Computed values

TiNi2Sn in No. 225 (under 4 GPa pressure) was studied in DFT (PBEsol), where its C44 equals 87.72 GPa and its Poisson's ratio (Hill) equals 0.388.

Within PET-OMAD-S (machine-learned potential), PbSnS2 in R-3m is found to have a C44 of 47.23 GPa, a Poisson's ratio (Hill) of 0.296, an isotropic aggregate VP of 3.675 km s⁻¹, a shear sound speed (polycrystalline) of 1.980 km s⁻¹ and a θD from elastic constants of 226.1 K.

Within PET-OMAD-S (machine-learned potential), BeZnSeTe in No. 160 is found to have a C44 of 28.28 GPa, a Poisson's ratio (Hill) of 0.267, an isotropic aggregate VP of 4.435 km s⁻¹, a shear sound speed (polycrystalline) of 2.500 km s⁻¹ and a θD from elastic constants of 294.6 K.

HfZrTiN3 in No. 107 was studied in PET-OMAD-S (machine-learned potential), where its C44 equals 114.8 GPa, its Poisson's ratio (Hill) equals 0.251, its isotropic aggregate VP equals 7.011 km s⁻¹, its shear sound speed (polycrystalline) equals 4.042 km s⁻¹ and its θD from elastic constants equals 602.1 K.

CdHgTe2 in P-4m2 was studied in PET-OMAD-S (machine-learned potential), where its C44 equals 17.17 GPa, its Poisson's ratio (Hill) equals 0.370, its isotropic aggregate VP equals 2.806 km s⁻¹, its shear sound speed (polycrystalline) equals 1.274 km s⁻¹ and its θD from elastic constants equals 131.5 K.

In experiments on ZnS (P63mc), the C44 is 28.6 GPa and the Poisson's ratio is 0.31 (single crystal). In experiments on ZnS (phase not stated), the longitudinal speed of sound is 5.51 km/s and the Debye temperature is 315 K. In experiments on ZnS (sphalerite, F-43m), the transverse speed of sound is 2.56 km/s (mean value for mineral). 2H-zinc sulphide was studied in PET-OMAD-S (machine-learned potential), where its C44 equals 29.49 GPa, its Poisson's ratio (Hill) equals 0.299, its isotropic aggregate VP equals 5.387 km s⁻¹, its shear sound speed (polycrystalline) equals 2.885 km s⁻¹ and its θD from elastic constants equals 358.1 K.

Within PET-OMAD-S (machine-learned potential), tetragonal zirconium dihydride is found to have a C44 of 22.99 GPa, a Poisson's ratio (Hill) of 0.416, an isotropic aggregate VP of 5.230 km s⁻¹, a shear sound speed (polycrystalline) of 1.982 km s⁻¹ and a θD from elastic constants of 322.6 K.